{"formula": "ordered Na1.5Li1.5Bi", "sg": "P-6m2, no. 187", "case": "Sb dopant on a Bi site (next to 2 Li and 9 Na), substitution level 1/6", "xc": "HSE06@PBE", "calculated widest gap in the density of states around E_F [eV]": 0.754, "calculated E_LUMO − E_HOMO [eV]": 0.754}
{"formula": "Ti4AlN3", "sg": "P6_3/mmc, no. 194", "case": "+1.6% equibiaxial strain in (0001)", "xc": "PBEsol", "a-axis lattice constant [Å]": 3.013, "unit cell dimension c [Å]": 23.05, "volumetric mass density [g/cm3]": 4.774, "average nearest-neighbor distance [Å]": 2.179, "shortest Ti nearest-neighbour distance [Å]": 2.064, "longest Ti–X distance (X = first-shell neighbor) [Å]": 2.133, "measured": "unstrained Ti4AlN3 (P63/mmc): a = 2.988, c = 23.372 Å (Rietveld refinement of neutron and X-ray powder diffraction); unstrained Ti4AlN3 (hexagonal, P63/mmc): density = 4.77 g/cm³ (calculated from lattice parameters)"}
{"formula": "CaF2 (calcium fluoride)", "sg": "Fm-3m, no. 225", "case": "+2% equibiaxial strain in (111)", "xc": "PBEsol", "lowest optical phonon frequency at Γ (imaginary shown as negative) [cm⁻¹]": 226.4, "orientation-averaged phonon thermal conductivity at 300 K [W m-1 K-1]": 6.922, "lattice thermal conductivity perpendicular to the c axis at 300 K [W m-1 K-1]": 6.460, "lattice thermal conductivity κ_L along c at 300 K [W m-1 K-1]": 7.846, "orientation-averaged phonon thermal conductivity at 300 K for isotopically pure material [W m-1 K-1]": 6.947, "measured": "unstrained CaF2 (Fm-3m): thermal conductivity = 9.5 W/(m K) (298 K), thermal conductivity = 9.2 W/(m K) (295 K); unstrained CaF2 (cubic, Fm-3m): thermal conductivity = 10 W/(m K)"}
{"formula": "CsAuF6", "sg": "P3m1", "xc": "r²SCAN", "E_f [eV/atom]": -1.7}
{"formula": "gamma-germanium selenide", "xc": "r2SCAN+rVV10", "volumetric mass density [g/cm3]": 5.31, "ΔE vs. competing phases [meV atom⁻¹]": -17, "atomisation energy per atom [eV/atom]": 3.62, "measured": "GeSe (Pnma): cohesive energy = 642 kJ/mol (heats of formation); GeSe (orthorhombic, Pnma): density = 5.6 g/cm³ (298 K)"}
{"formula": "Sr2GaRuO6", "sg": "P4/mmm, no. 123", "xc": "r²SCAN", "V/N [Å³/atom]": 12}
{"formula": "HfMoCO", "sg": "P3m1, no. 156", "case": "fixed HfMoCN cell", "xc": "PBEsol", "basal-plane resistivity scaling figure of merit (ρ_0λ) [10⁻¹⁶ Ω m²]": 14.68, "(ρλ)_c [10⁻¹⁶ Ω m²]": 97.06}
{"formula": "NaAgI2", "sg": "P4/mmm, no. 123", "xc": "r²SCAN", "V/N [Å³/atom]": 31}